crystal, symmetry, theory, result, experiment
novgorodovaite (Ca₂(C₂O₄)Cl₂·2H₂O), -, HSE, high-frequency dielectric constant 2.69; refraction index 1.64; optical anisotropy Δn 0.139; reflectance in the transparent region below the gap 0.059; electronic polarizability αe 16.2 Å³ per formula unit, "refractive index = 1.565 (at 589 nm, least principal value, optical mineralogy)"
BaMn₂F₆, P-31m, HSE, high-frequency dielectric constant 2.12; refraction index 1.46; optical anisotropy Δn 0.014; reflectance in the transparent region below the gap 0.035; electronic polarizability αe 9.77 Å³ per formula unit, -
ZnPt(CN)4, P42/mcm, r²SCAN, high-frequency dielectric constant 2.68; ε_ion 0.73; refraction index 1.64; optical anisotropy Δn 0.134; reflectance in the transparent region below the gap 0.058; electronic polarizability αe 16.5 Å³ per formula unit, -
MgZrSe₂, P6₃/mmc, HSE, high-frequency dielectric constant 14.0; refraction index 3.74; optical anisotropy Δn 1.077; reflectance in the transparent region below the gap 0.334; electronic polarizability αe 15.7 Å³ per formula unit, -